Formula & Space group & System & experiment & Functional & Remark & Result \\
\hline
Rb$_{3}$Pr$_{2}$NdO$_{6}$ & C2/m, #12 & - & - & r²SCAN & - & average Rb Bader charge 0.80 e; average Pr Bader charge 2.12 e; average Nd Bader charge 2.11 e; average O Bader charge -1.46 e \\
AlSnSbO6 & P-31c & at 600 K & - & r²SCAN & - & κ$_{L}$ ∥ a (within one 100 nm grain) 6.8 W/mK; intragranular κ$_{lat}$ along the b axis (grain size 100 nm) 6.8 W/mK; lattice thermal conductivity κ$_{L}$ of an individual 100 nm crystallite along the c axis 7.8 W/mK \\
Sc$_{6}$Ge$_{2}$PTe$_{3}$ & C2/m, #12 & (010) surface, 17.7 Å thick layer & - & HSE & doubtful: it includes the strain energy of another functional's geometry & surface formation energy 1.26 J/m² \\
La$_{2}$Ni$_{3}$ZnGe$_{4}$ & P$\bar{4}$m2, #115 & - & - & r²SCAN & - & shear modulus G 58.7 GPa; elastic modulus 150 GPa; negative ratio of transverse to axial strain 0.28; ρ 7.66 g/cm³; bulk modulus 112 GPa; universal anisotropy index A^U 0.32 \\
InSiS$_{3}$ & P$\bar{3}$1m, #162 & +1% biaxial strain in (0001), no Poisson relaxation & - & DFT-LDA & - & lowest optical-branch frequency at the BZ center (negative for an imaginary mode) 51.40 1/cm \\
ScCo$_{4}$Sn$_{4}$Ge$_{2}$ & I$\bar{4}$2m, #121 & - & - & r²SCAN & - & N(E$_{F}$) 0.44 per eV per atom \\
FeWO$_{4}$ & Pbcn, #60 & - & - & r²SCAN+U & - & VB1–VB2 splitting in the spin channel of the VBM 0.00 eV \\
rhombohedral B$_{13}$C$_{2}$ & - & - & - & r²SCAN & - & root-mean-square displacement of B along one axis at 298 K 0.060 Å; root-mean-square displacement of C along one axis at 298 K 0.056 Å \\
FeCo3Ir & C2/m & - & - & r²SCAN & - & V$_{zz}$(Fe) -2.15 ×10²¹ V/m²; EFG asymmetry parameter η at the Fe site 0.48 \\
TlGaTe2 & I4/mcm & - & volume = 30.48 Å³/atom (diffraction) & revTPSS & - & cell volume per atom 30.2 Å³ per atom \\
Y$_{2}$Cu$_{3}$Al & Fmmm, #69 & - & - & r²SCAN & - & V$_{zz}$(Al) 2.82 ×10²¹ V/m²; EFG asymmetry parameter η at the Al site 0.21; Al quadrupolar coupling magnitude 9.99 MHz; highest ν$_{NQR}$(Al) 2.97 MHz \\
BeMgGe$_{2}$As$_{4}$ & I$\bar{4}$2m, #121 & - & - & PET-OMat-S (machine-learned potential) & - & cell volume per atom 22.8 Å³ per atom \\
CuAu-ordered In$_{0.5}$Ga$_{0.5}$P & P$\bar{4}$m2, #115 & - & - & r²SCAN & - & specific heat (300 K) 0.362 J/g·K \\
BeZnSi$_{2}$P$_{4}$ & I$\bar{4}$, #82 & - & - & r²SCAN & - & ω$_{LO}$,max 575 1/cm \\
MgMoSe4 & C2/c & -1.5% biaxial strain in the (010) plane & - & r²SCAN+rVV10 & - & longest center-to-vertex distance in the Mo coordination polyhedron 2.801 Å; strain perpendicular to the (010) plane 1.791 % \\
Pt$_{5}$PbSi & P4/mmm, #123 & - & - & r²SCAN & - & hyperbolic bandwidth 0.00 eV; average interband ε₂ between 800 and 2500 nm 33 \\
MgY$_{2}$SiO$_{6}$ & I4/m, #87 & - & - & HSE & - & ρ 5.360 g/cm³; mean NN distance 1.901 Å; cell length a 5.214 Å; unit cell dimension c 7.436 Å; average Y-site bond length (12 nearest neighbors) 2.630 Å \\
Na3Bi2MnSe6 & P-1 & - & - & r²SCAN+rVV10 shifted to the HSE06 gap & - & calculated absorption onset relative to the band gap 0.23 eV; direct contribution to the absorption coefficient at 589 nm 7.8 per μm; η$_{max}$ of an ideal 0.5 μm thick solar cell (direct transitions only) 5.9 % \\
monoclinic CaGe$_{2}$O$_{5}$ & - & Ge$_{\mathrm{Ca}}$ defect & - & HSE & further charges may be stable & (0/2+) CTL above the VBM 1.75 eV; (0/2+) CTL below the CBM 2.88 eV \\
Y$_{4}$GaN$_{3}$ & P6$_{3}$/mmc, #194 & v$_{\mathrm{Y}}^{0}$ defect (6-fold site), 48-atom simulation cell & - & r²SCAN & - & average nearest-neighbor outward relaxation at the defect site 0.210 Å; max. displacement of host atoms 0.218 Å \\
Ba$_{4}$ZrO$_{6}$ & R$\bar{3}$c, #167 & (10$\bar{1}$1) surface & - & r²SCAN & - & surface formation energy 0.81 J/m² \\
P6/mmm ZrB$_{2}$(11$\bar{2}$0) on a Pnma LaInO$_{3}$(110) substrate & - & - & - & r²SCAN+rVV10 & this method failed a lab check: work of separation & separation work 2.76 J/m² \\
TlCu2O2 & Imma & - & - & HSE & - & calculated lowest direct bandgap 2.42 eV; calculated SOC-corrected band gap 2.06 eV \\
Ti$_{5}$CuAl$_{4}$ & P4/mmm, #123 & - & - & MS-B86bl & - & density of states N(E) averaged over approximately E$_{F}$ ± 0.2 eV 0.805 states/eV per atom \\
In$_{3}$MoO$_{7}$ & P2$_{1}$, #4 & - & - & r²SCAN+U & - & 300 K effective density of valence-band states N$_{V}$ 7.1e+20 cm^-3; VB1–VB2 splitting in the spin channel of the VBM 0.00 eV; energy separation between the spin-up and spin-down valence-band maxima 0.97 eV \\
La2SeS & Pmmn & - & - & r²SCAN+rVV10 & - & average Bader volume of La 23.0 Å³; average Bader volume of Se 32.1 Å³; average Bader volume of S 28.5 Å³ \\
K$_{7}$O$_{2}$IBr$_{2}$ & I4/mmm, #139 & - & - & HSE & - & calculated lowest direct bandgap 2.19 eV; calculated SOC-corrected band gap 2.17 eV; calculated minimum direct band gap with spin-orbit coupling 2.17 eV \\
bilayer with SnSe$_{2}$ on top of BiBrTe & - & - & - & r²SCAN+rVV10 & - & interlayer binding energy per unit area 12.1 meV/Å^2; interlayer spacing 3.61 Å; interfacial dipole 0.0583 eV \\
ZrGaZn2 & I4/mmm & - & - & HSE & - & elastic tensor component C$_{13}$ 65.02 GPa; elastic tensor component C$_{33}$ 114.5 GPa; elastic tensor component C$_{44}$ 25.12 GPa; Hill-averaged Poisson ratio 0.316; aggregate compressional wave velocity V$_{P}$ 4.556 km/s; speed of sound (shear waves, polycrystal) 2.364 km/s \\
Nb$_{2}$Co$_{3}$Ir$_{3}$ & Pm, #6 & - & - & r²SCAN & - & plasma energy ħω_p 2.93 eV; v$_{F}$,rms 3.12 ×10⁵ m/s; bulk resistivity × electron mean free path 20.3 ×10⁻¹⁶ Ω m²; minimum plasma frequency 2.42 eV; largest principal plasma frequency 3.47 eV; product of resistivity and electron mean free path along the most favourable axis 14.7 ×10⁻¹⁶ Ω m² \\
Na2Sb2(C2O4)F6 & C2/c & - & - & r²SCAN & - & closest C–O contact distance 1.25 Å; closest Sb–F contact distance 1.95 Å; closest Na–F contact distance 2.22 Å \\
junction between (001)-oriented TiSi and (111)-oriented Si & - & - & - & HSE & an idealized interface; the same calculation in r2SCAN failed its lab check & n-type Schottky barrier height 0.35 eV; hole barrier height 0.80 eV \\